YAP (YAlO3), interstitial Y (Y_{i}) | hybrid DFT (HSE06) | trap level Et − Ev (2+/1+): 5.27 eV | trap depth Ec − Et (2+/1+): 2.16 eV | trap level Et − Ev (1+/0): 6.49 eV | trap depth Ec − Et (1+/0): 0.94 eV
Ba3C11O2 (space group C2/m) | DFT (r2SCAN) (remark: the magnetic order is undecided) | magnetization M: 0.02 μ_B/atom
K7O2Br3 (space group I4/mmm) | r²SCAN+rVV10 shifted to the HSE06 gap | computed E_onset − Eg: 0.15 eV | direct absorption edge (α = 10 μm⁻¹): 5.68 eV | 589 nm absorption coefficient due to k-conserving transitions: 0.00 per μm | ideal PCE at 0.5 μm absorber thickness (direct transitions only): 13.9 %
LiCd2IO6 (space group R-3) | r²SCAN shifted to the HSE06 gap | direct absorption edge (α = 1 μm⁻¹): 4.31 eV | computed E_onset − Eg: 0.95 eV | direct absorption edge (α = 10 μm⁻¹): 4.72 eV | 589 nm absorption coefficient due to k-conserving transitions: 0.00 per μm | ideal PCE at 0.5 μm absorber thickness (direct transitions only): 0.1 %
MoSTe (space group P3m1), in the TiSTe lattice | hybrid DFT (HSE06) | computed band-gap energy: 0.00 eV
BiSb9 (space group Cm), 121Sb Mössbauer spectrum | r²SCAN+rVV10 | site-averaged isomer shift δIS (rel. to InSb): -2.60 mm/s
NiP4 (space group P2_1/c) | DFT (r2SCAN) | ρλ along the worst axis: 20.4 ×10⁻¹⁶ Ω m²
Mg14ZnMnO16 (space group Pmmm) | r²SCAN+U | u_rms(Mn) along a at 298 K: 0.059 angstrom | rms displacement u_rms of Mn along [010] at T = 298 K: 0.062 angstrom | rms thermal displacement of Mn atoms parallel to c at 298 K: 0.064 angstrom | u_rms(O) along a at 298 K: 0.064 angstrom | rms displacement u_rms of O along [010] at T = 298 K: 0.064 angstrom | rms thermal displacement of O atoms parallel to c at 298 K: 0.064 angstrom
CsInVCl6 (space group P312), neutral interstitial vanadium, calculated in a cell of 27 atoms | DFT (PBEsol) (remark: not the ground state) | total spin magnetic moment of the cell: 8 Bohr magnetons | maximum local spin moment: 2.007 Bohr magnetons
TiNbPd4 (space group Pmmm) | r²SCAN+SOC | density of electronic states g(E) within roughly 0.2 eV on either side of the Fermi level: 0.681 states/eV per atom
Cu3Ge (311) (space group Pm-3m), 4.4-Å-thick slab | PET-MAD-S 1.6 (machine-learned potential) | surface formation energy: 1.18 J/m2
Co3BiO8 (space group R-3m), external pressure of 20 GPa | DFT (r2SCAN) | magnetization M: 0.17 μ_B/atom
CuInSn6 (space group R-3), -3.6% uniaxial strain along [1-100], other dimensions held | DFT (r2SCAN) (remark: doubtful) | strain energy per atom: 8.242 meV atom⁻¹
Mg2TiO4 (space group P4_122) | hybrid DFT (HSE06) | volume per atom: 10.7 Å³/atom
Ca2CoWO6 (space group C2/m) | r²SCAN+U | volume per atom: 11.8 Å³/atom [measured: Ca2CoWO6 (P21/c): volume = 11.67 Å³/atom (diffraction)]
Cu7Cd4As (space group Pnnm) | DFT (r2SCAN) | plasma frequency: 4.22 eV | root-mean-square Fermi velocity: 5.81 ×10⁵ m/s | bulk resistivity × electron mean free path: 17.6 ×10⁻¹⁶ Ω m² | minimum plasma energy ħω_p: 4.03 eV | ħω_p (max): 4.38 eV | resistivity–mean free path product along the best axis: 16.4 ×10⁻¹⁶ Ω m²